Computed values

r²SCAN, harmonic, at constant volume predicts that CaY2O4 in Fd-3m has an isochoric heat capacity at 298 K from r2SCAN harmonic lattice dynamics of 142.8 J/(mol K).

PBEsol+DMFT predicts that a (001)-oriented film of Zn3Fe4 (≈10-Å-thick layer, film plane {100} in the underlying cubic frame) has an electronic specific-heat coefficient γ of 65.072 mJ/(mol K²).

DFT-r2SCAN gives PdCoAs6 in C2/m an energy above the hull (EAH) of 49 meV/atom, an atomisation energy per atom of 3.48 eV per atom, a total DOS at the Fermi energy of 0.39 per eV per atom, a bare Sommerfeld coefficient of 7.28 mJ/(mol K²) and a density ρ of 6.79 g/cm^3.

DFT-r2SCAN gives RhNbP2 in Pnma an energy above the hull (EAH) of 37 meV/atom, an atomisation energy per atom of 5.57 eV per atom, a total DOS at the Fermi energy of 0.37 per eV per atom, a bare Sommerfeld coefficient of 3.44 mJ/(mol K²) and a density ρ of 7.31 g/cm^3.

r²SCAN+rVV10, harmonic, at constant volume gives GaKPH in P3m1 an isochoric heat capacity at 298 K from r2SCAN harmonic lattice dynamics of 74.8 J/(mol K).

DFT-r2SCAN gives Al3Ca3SbSi2O14 in P321 an equilibrium volume at 300 K of 12.05 Å³ per atom, a density ρ at T = 300 K of 3.61 g/cm^3, a static bulk modulus B0 of 117 GPa, a bulk modulus K at T = 0 K of 114 GPa, a bulk modulus K at T = 300 K of 112 GPa and a Cp(300 K) of 396 J/(mol K).

DFT-r2SCAN gives Zn16Ni7Ti6 in Fm-3m an energy above the hull (EAH) of 68 meV/atom, an atomisation energy per atom of 3.14 eV per atom, a total DOS at the Fermi energy of 0.59 per eV per atom, a bare Sommerfeld coefficient of 40.3 mJ/(mol K²) and a density ρ of 7.36 g/cm^3.

r²SCAN+U predicts that Ti2NiO5 in C2/c has a vibrational entropy at 50 K of 4.0 J/(mol K), a vibrational entropy at 100 K of 23.2 J/(mol K), a vibrational entropy at 200 K of 79.2 J/(mol K), a vibrational entropy at 298 K of 131.2 J/(mol K), a vibrational entropy at 600 K of 249.6 J/(mol K) and a vibrational entropy at 1000 K of 346.4 J/(mol K).

PET-MAD, harmonic, on a structure that the potential relaxed and DFT didn't gives In2WN2 in P63/mmc an upper-to-lower edge frequency ratio of the lowest phonon band gap (machine-learning potential, 1 if no gap) of 1.72, a ZPE (MLIP) of 54.8 meV/atom and a vibrational contribution to the entropy at T = 298 K (ML potential) of 132.0 J/(mol K).

DFT-r2SCAN predicts that Gd2GeO5 in Pnma has a molar heat capacity at constant volume at 50 K of 26.4 J/(mol K), a molar heat capacity at constant volume at 100 K of 68.0 J/(mol K), a molar heat capacity at constant volume at 200 K of 125.6 J/(mol K), a molar heat capacity at constant volume at 298 K of 156.0 J/(mol K), a molar heat capacity at constant volume at 600 K of 185.6 J/(mol K) and a molar heat capacity at constant volume at 1000 K of 194.4 J/(mol K).

DFT-r2SCAN gives Pd4Pt7Cu in P-3m1 an energy above the hull (EAH) of 22 meV/atom, an atomisation energy per atom of 5.06 eV per atom, a total DOS at the Fermi energy of 1.59 per eV per atom, a bare Sommerfeld coefficient of 45.0 mJ/(mol K²), a density ρ of 17.26 g/cm^3 and a formation energy with SOC of -0.057 eV per atom.

PBEsol+DMFT gives AlB2-type NbB2 in P6/mmm (+3.6% biaxial strain in the (10-10) plane, other dimensions held) an electronic specific-heat coefficient γ of 2.961 mJ/(mol K²). Experimentally, unstrained NbB2 (P6/mmm) has a Sommerfeld coefficient of 2.361 mJ/(mol K²).

PBEsol+DMFT gives Mo2W4Ta3 (0001) in P-3m1 (16.5 Å slab) an electronic specific-heat coefficient γ of 15.651 mJ/(mol K²).

DFT-r2SCAN predicts that Pt6TiMg5 in Immm has an energy above the hull (EAH) of 3 meV/atom, an atomisation energy per atom of 4.87 eV per atom, a total DOS at the Fermi energy of 0.28 per eV per atom, a bare Sommerfeld coefficient of 8.0 mJ/(mol K²), a density ρ of 11.95 g/cm^3 and a formation energy with SOC of -0.898 eV per atom.

DFT-r2SCAN gives InMgHo in P-62m an energy above the hull (EAH) of 0.0 meV/atom, a total DOS at the Fermi energy of 0.13 per eV per atom, a bare Sommerfeld coefficient of 0.90 mJ/(mol K²) and a density ρ of 6.75 g/cm^3.

DFT-r2SCAN gives Mg4Rh2In3 in C2/m an energy above the hull (EAH) of 17 meV/atom, an atomisation energy per atom of 3.15 eV per atom, a total DOS at the Fermi energy of 0.43 per eV per atom, a bare Sommerfeld coefficient of 9.18 mJ/(mol K²) and a density ρ of 6.09 g/cm^3.

DFT-r2SCAN gives Y2Ga2GeSi in Amm2 an energy above the hull (EAH) of 98 meV/atom, an atomisation energy per atom of 4.38 eV per atom, a total DOS at the Fermi energy of 0.29 per eV per atom, a bare Sommerfeld coefficient of 4.08 mJ/(mol K²) and a density ρ of 5.77 g/cm^3.

DFT-r2SCAN predicts that C15 Mg2La has an energy above the hull (EAH) of 0.0 meV/atom, an atomisation energy per atom of 2.60 eV per atom, a total DOS at the Fermi energy of 0.74 per eV per atom, a bare Sommerfeld coefficient of 5.22 mJ/(mol K²) and a density ρ of 3.67 g/cm^3. In experiments on it, the Sommerfeld coefficient is 12.69 mJ/(mol K²) and the density is 3.677 g/cm³.

r²SCAN+rVV10 predicts that amorphous 82.4SiO2-17.6P2O5 (mol%) (remark: a learned potential made the glass) has a S_vib at T = 300 K of 1.72 k_B per atom and a zero-point vibrational energy of 106 meV/atom.

PBEsol+DMFT predicts that NiPtIrTa in I-4m2 has an electronic specific-heat coefficient γ of 8.496 mJ/(mol K²).

DFT-PBEsol gives SbTe3 in P4/mmm a frequency of the lowest Γ-point optical mode (negative values denote imaginary frequencies) of 44.94 cm-1, a coefficient of linear expansion at 300 K averaged over the three principal axes of 17.11 ppm/°C, a Grüneisen coefficient at a temperature of 300 K of 2.231, an isobaric heat capacity at 300 K of 103.36 J/(mol K) and a third-law entropy at 298.15 K of 201.96 J/(mol K).

DFT-r2SCAN gives indium monotelluride (InTe) in Fm-3m a coefficient of linear expansion at 300 K averaged over the three principal axes of 23.55 ppm/°C, a Grüneisen coefficient at a temperature of 300 K of 2.379, an isobaric heat capacity at 300 K of 52.32 J/(mol K) and a third-law entropy at 298.15 K of 100.68 J/(mol K). Experimentally, InTe (I4/mcm) has a heat capacity of 50.68 J/(mol K) (298.15 K, adiabatic calorimetry) and a standard entropy of 105.7 J/(mol K) (298 K).

DFT-r2SCAN gives LiPtBi2 in P-3m1 an energy above the hull (EAH) of 0.0 meV/atom, an atomisation energy per atom of 3.38 eV per atom, a total DOS at the Fermi energy of 0.29 per eV per atom, a bare Sommerfeld coefficient of 2.72 mJ/(mol K²), a density ρ of 11.05 g/cm^3 and a formation energy with SOC of -0.377 eV per atom.

DFT-r2SCAN gives Co55Fe35B10 glass (remark: a learned potential made the glass) a S_vib at T = 300 K of 3.30 k_B per atom and a zero-point vibrational energy of 42.7 meV/atom.